Calculated properties

monoclinic PaSnBr6 [#12]
functional: r²SCAN+rVV10
maximum sphere-projected spin moment: 0.97 Bohr magnetons

monoclinic BaCoNbO5 [#15]
functional: r²SCAN+U
maximum sphere-projected spin moment: 2.84 Bohr magnetons

CeHPo [P-6m2]
functional: r2SCAN
maximum sphere-projected spin moment: 0.95 Bohr magnetons

rhombohedral Ba3Ir2O9 [#167]
functional: r2SCAN
maximum sphere-projected spin moment: 0.95 Bohr magnetons
energy of the lowest competing magnetic order relative to the lowest altermagnetic order: -43 meV per magnetic atom

tetragonal K3Cu2PdF9 [#123]
functional: r²SCAN+U
maximum sphere-projected spin moment: 1.21 Bohr magnetons

monoclinic Hf4Fe2In3Sn2 [#10]
functional: r2SCAN
maximum sphere-projected spin moment: 1.58 Bohr magnetons

monoclinic BaCuFeF7 [#9]
functional: r²SCAN+U
maximum sphere-projected spin moment: 4.02 Bohr magnetons
energy of the lowest competing magnetic order relative to the lowest altermagnetic order: -2.0 meV per magnetic atom

tetragonal W2Mn2Fe2GaAl [#115]
functional: r2SCAN
maximum sphere-projected spin moment: 2.46 Bohr magnetons
average spin splitting within 1 eV below the valence band maximum: 0.018 eV
mean spin-splitting energy over the first 1 eV of the unoccupied bands: 0.020 eV
energy of the lowest competing magnetic order relative to the lowest altermagnetic order: 1.0 meV per magnetic atom

Sr2VMoO6 [Cmme]
functional: r²SCAN+U
maximum sphere-projected spin moment: 0.97 Bohr magnetons
energy of the lowest competing magnetic order relative to the lowest altermagnetic order: -17 meV per magnetic atom

orthorhombic U2Nb3Ge4 [#62]
functional: r2SCAN
maximum sphere-projected spin moment: 2.21 Bohr magnetons
average spin splitting within 1 eV below the valence band maximum: 0.013 eV
mean spin-splitting energy over the first 1 eV of the unoccupied bands: 0.021 eV
energy of the lowest competing magnetic order relative to the lowest altermagnetic order: 4.7 meV per magnetic atom

hexagonal La3Mn2C6 [#176]
functional: r2SCAN
maximum sphere-projected spin moment: 3.83 Bohr magnetons
energy of the lowest competing magnetic order relative to the lowest altermagnetic order: -14 meV per magnetic atom

orthorhombic Rb2NiCo2S4 [#69]
functional: r2SCAN
maximum sphere-projected spin moment: 1.01 Bohr magnetons
energy of the lowest competing magnetic order relative to the lowest altermagnetic order: -36 meV per magnetic atom

hexagonal V4InGaN2 [#187]
functional: r2SCAN
maximum sphere-projected spin moment: 0.98 Bohr magnetons
energy of the lowest competing magnetic order relative to the lowest altermagnetic order: -3.0 meV per magnetic atom

tetragonal Tl2ReCl5F [#107]
functional: r²SCAN+rVV10
maximum sphere-projected spin moment: 1.32 Bohr magnetons

tetragonal MgZn2MnO4 [#121]
functional: r²SCAN+U
maximum sphere-projected spin moment: 4.04 Bohr magnetons

Bi2Fe4O9 [Pbam]
functional: r²SCAN+U
maximum sphere-projected spin moment: 3.95 Bohr magnetons
energy of the lowest competing magnetic order relative to the lowest altermagnetic order: -44 meV per magnetic atom
experiment: ordered moment = 3.73 μB (single crystal, for Fe, 15 K, single-crystal neutron diffraction)